Cu4Zn2Al in I4/mmm; DFT (PBEsol); volume per atom 13.4 Å³/atom
CDO-type zeolite SiO2 in Cmcm; r2SCAN meta-GGA; volume per atom 18.4 Å³/atom; vs measured: SiO2 (P3121): volume 12.58 Å³/atom (diffraction)
SrCaNBr in P63mc; PET-MAD-S 1.6 (machine-learned potential); volume per atom 22.5 Å³/atom
W4HfSe5Te5 in No. 156; rev-vdW-DF2; volume per atom 23.5 Å³/atom